Calculated properties

Q: What does r²SCAN+rVV10 give for glassy 83.5In<sub>2</sub>O<sub>3</sub>-16.5ZnO (mol%) (remark: a learned potential made the glass; this method failed its lab check; its conductivities tend to be low)?
A: The κ<sub>AF</sub>(100 K) is 0.467 W/m-K, the κ<sub>AF</sub>(150 K) is 0.616 W/m-K, the κ<sub>AF</sub>(200 K) is 0.719 W/m-K, the κ<sub>AF</sub>(250 K) is 0.788 W/m-K, the κ<sub>AF</sub>(400 K) is 0.891 W/m-K and the κ<sub>AF</sub>(500 K) is 0.920 W/m-K.

Q: What does r²SCAN+rVV10 give for CuPS<sub>3</sub> (R-3)?
A: The DOS at E<sub>F</sub> is 0.36 per eV per atom.

Task: estimate the r²SCAN+rVV10 result for a P3<sub>1</sub>21 GeO<sub>2</sub>(10-10)/Pnma LaInO<sub>3</sub>(110) stack.
Answer: shortest film–substrate distance 1.75 angstrom

Q: What does DFT (r2SCAN) give for CuHoSi (P6<sub>3</sub>/mmc)?
A: The absorptive part of the interband relative permittivity at 3 eV is 7.4 and the absorptive part of the interband relative permittivity at 5 eV is 11.

Q: What does r²SCAN+rVV10 with HSE06 band edges give for a Pbcn W<sub>2</sub>C(111) contact to P2<sub>1</sub>/c ZrO<sub>2</sub>(111) (remark: this method failed a lab check: a barrier's change between two metals on one substrate)?
A: The n-SBH is 1.03 eV and the p-SBH is 4.17 eV.

Task: estimate the SG4 result for VGaO2 (R-3m).
Answer: density of states within about 0.2 eV of the Fermi energy 0.618 states/eV per atom and mean carrier speed at the Fermi energy 3.088 10⁵ m/s

Task: estimate the MS0 result for the (010) surface of InGa4AlSb6 (Cm) (6.5 Å film).
Answer: E<sub>vac</sub> − E<sub>CBM</sub> 4.40 eV

Q: What does DFT (r2SCAN) give for glassy Ge<sub>43</sub>Sb<sub>6</sub>S<sub>28</sub>Te<sub>23</sub> (remark: a learned potential made the glass)?
A: The DC dielectric constant is 26.0.

Q: What does r²SCAN with HSE06 band edges give for Co on Sn's site in inverse spinel Zn2SnO4 (Imma)?
A: The (+1/0) defect level above the top of the valence band is 0.71 eV, the (+1/0) defect level below the bottom of the conduction band is 2.11 eV, the (0/−1) defect level above the top of the valence band is 1.67 eV and the (0/−1) defect level below the bottom of the conduction band is 1.15 eV.

Q: What does r²SCAN+rVV10 give for TlICl5 (C2/c)?
A: The DOS at E<sub>F</sub> is 0.095 per eV per atom.

Q: What does r²SCAN+U shifted to the HSE06 gap give for MoCs<sub>3</sub>F<sub>7</sub> (P4/mbm)?
A: The refractive index in the long-wavelength limit is 1.57, the optical permittivity ε<sub>opt</sub> is 2.46, the refractive index at a wavelength of 589 nm is 1.58, the zero-frequency electronic birefringence Δn(0) is 0.016, the birefringence at a wavelength of 589 nm is 0.018 and the direct optical absorption onset E<sub>onset</sub> at 1 μm⁻¹ is 5.49 eV.

Task: estimate the r²SCAN with HSE06 band edges result for a zirconium-on-copper antisite defect in ZrCu<sub>2</sub>Na<sub>2</sub>S<sub>4</sub> (C2/m) (at the allowed chemical potentials that minimize its formation energy) (remark: further charges may be stable).
Answer: ΔE<sub>f</sub>(q = +3) with the Fermi energy at the VBM 1.29 eV, ΔE<sub>f</sub>(q = +2) with the Fermi energy at the VBM 1.92 eV, ΔE<sub>f</sub>(q = +1) with the Fermi energy at the VBM 2.60 eV and ΔE<sub>f</sub>(q = 0) with the Fermi energy at the VBM 3.32 eV

Task: estimate the r²SCAN+rVV10 result for SnY<sub>3</sub>Se<sub>2</sub> (Immm).
Answer: reflectance at 450 nm 37 %, reflectance at 550 nm 35 %, reflectance at 633 nm 34 % and reflectance at 650 nm 33 %

Q: What does r²SCAN+D3(BJ)-ATM give for Hf<sub>5</sub>Si (R32)?
A: The V/N is 20.4 Å³/atom.

Task: estimate the r²SCAN with spin–orbit coupling result for CuBiSe<sub>2</sub> (Pnma) (remark: The undoped crystal's own electrons and holes change the coefficient by 10 μV/K or more up to 10¹⁹ per cm³ at 600 K and up to 10²⁰ at 900 K, and the second set's often at heavier doping and lower temperature too. Those values, of which some even have their sign reversed, hang on the gap, and on giving electrons and holes the same relaxation time. r2SCAN usually makes a gap too narrow).
Answer: Seebeck tensor component S<sub>aa</sub> at 300 K without doping -415 μV K⁻¹, Seebeck tensor component S<sub>aa</sub> at 600 K without doping -289 μV K⁻¹, Seebeck tensor component S<sub>aa</sub> at 900 K without doping -224 μV K⁻¹, b-axis Seebeck coefficient α<sub>b</sub> (undoped, T = 300 K) -267 μV K⁻¹, b-axis Seebeck coefficient α<sub>b</sub> (undoped, T = 600 K) -74 μV K⁻¹ and b-axis Seebeck coefficient α<sub>b</sub> (undoped, T = 900 K) -9 μV K⁻¹

Q: What does hybrid DFT (HSE06) give for Ac<sub>3</sub>PrCs<sub>4</sub>S<sub>8</sub> (R-3m) (remark: 4f levels left out)?
A: The theoretical bandgap energy is 3.41 eV.

Q: What does a dielectric-dependent hybrid with spin–orbit coupling give for the BaZrO<sub>3</sub>/PbSnO<sub>3</sub> interface, pseudomorphic on BaSnO<sub>3</sub>(001)?
A: The VBO (BaZrO<sub>3</sub> relative to PbSnO<sub>3</sub>) is -0.738 eV, the theoretical bandgap of BaZrO<sub>3</sub> is 5.264 eV and the theoretical bandgap of PbSnO<sub>3</sub> is 2.989 eV.

Task: estimate the DFT (r2SCAN) result for Ga<sub>8</sub>Zn (I4/mmm).
Answer: unscreened plasma energy of the conduction electrons 11.69 eV, minimum unscreened ħω_p over polarizations 10.78 eV, position of the lowest plasmon resonance 13.56 eV, Q<sub>LSP</sub> (−ε′/ε″) at 633 nm 3.0, opaque-surface solar absorptance α<sub>sol</sub> 7 % and luminous transmittance of a 10 nm thick film 11 %

In the lab, Tb2O3 (Ia-3) shows a formation enthalpy of -1865 kJ/mol (powder, 298.15 K, assessed solution calorimetry).
Task: estimate the DFT (r2SCAN) result for bixbyite-type Tb<sub>2</sub>O<sub>3</sub>.
Answer: E<sub>form</sub> -3.87 eV atom⁻¹

Q: What does DFT (r2SCAN) give for Pt<sub>4</sub>Pd<sub>4</sub>Mg (I4/mmm)?
A: The n(Pd 4d) per atom summed over filled states is 9.3, the occupied Pd 4d band center relative to the Fermi level is -2.76 eV, the n(Pt 5d) per atom summed over filled states is 9.0 and the occupied Pt 5d band center relative to the Fermi level is -3.06 eV.

Task: estimate the DFT (r2SCAN) result for Ta<sub>2</sub>CuBa<sub>3</sub>O<sub>9</sub> (C2/m).
Answer: electron effective mass along the b axis 3.2 mₑ and electron effective mass m<sub>e</sub>* at 20° to [10−1] 3.8 mₑ

Q: What does DFT (r2SCAN) give for Rh<sub>2</sub>Cs<sub>3</sub>O<sub>4</sub> (Cmcm)?
A: The μ<sub>0M</sub> is 0.18 T.

Task: estimate the hybrid DFT (HSE06) result for PbLi<sub>2</sub>F<sub>6</sub> (P-31m) (remark: doubtful: it includes the strain energy of another functional's geometry).
Answer: E<sub>form</sub> -2.51 eV atom⁻¹

Task: estimate the DFT (r2SCAN) result for ZnRh<sub>4</sub>Ca<sub>2</sub>Sb<sub>3</sub> (P-4m2).
Answer: n(Sb 5p) per atom summed over filled states 3.6 and occupied Sb 5p band center relative to the Fermi level -3.89 eV

Q: What does DFT (r2SCAN) give for V<sub>4</sub>CAs<sub>2</sub> (Pbam)?
A: The E<sub>form</sub> is -0.59 eV atom⁻¹.

Task: estimate the DFT (PBEsol) result for B3P2Sb (Imm2) (at 6 GPa) (remark: without LO-TO splitting).
Answer: top zone-centre optical mode 830 cm^-1

Q: What does r²SCAN+rVV10 give for glassy Ge<sub>35</sub>Se<sub>65</sub> (remark: a learned potential made the glass)?
A: The harmonic c<sub>V</sub> at 500 K is 0.318 J/(g K) and the harmonic c<sub>V</sub> at 600 K is 0.320 J/(g K).

Task: estimate the DFT (r2SCAN) result for Pt<sub>2</sub>CaB<sub>2</sub>C (I4/mmm).
Answer: density of states within about 0.2 eV of the Fermi energy 0.136 states/eV per atom, polarization-averaged intraband plasma energy 3.605 eV, Drude ħω_p (ab-plane component) 3.620 eV, ħω_p,c 3.575 eV, direction-averaged resistivity scaling figure of merit (ρ<sub>0λ</sub>) 28.05 10⁻¹⁶ Ω m² and ab-plane ρ × λ 27.20 10⁻¹⁶ Ω m²

Task: estimate the r²SCAN+rVV10 result for HfAgKSe<sub>2</sub>S (P2<sub>1</sub>/m).
Answer: formation energy relative to the convex hull 30 meV atom⁻¹, cohesive energy per atom 4.48 eV atom⁻¹, crystal density 5.86 g/cm3 and energy of formation including the spin-orbit interaction -1.263 eV atom⁻¹

Q: What does r²SCAN+U shifted to the HSE06 gap give for FeNdO<sub>3</sub> perovskite?
A: The refractive index for 589 nm light polarised parallel to the a-axis is 2.31, the index of refraction for b-polarized light (589 nm) is 2.27 and the real part of the refractive index for E ∥ c at 589 nm is 2.31.

Task: estimate the DFT (r2SCAN) result for an interstitial hydrogen atom in ZrSiO<sub>4</sub> (I4<sub>1</sub>/amd).
Answer: metastable (+1/0) defect level above the top of the valence band 5.03 eV and metastable (0/−1) defect level above the top of the valence band 2.67 eV

Q: What does r²SCAN shifted to the HSE06 gap give for CsC<sub>10</sub> (Im-3)?
A: The α<sub>direct</sub> at λ = 589 nm is 16 per μm and the ideal solar conversion efficiency of a 0.5 micron thick PV cell without phonon-assisted absorption is 22.6 %.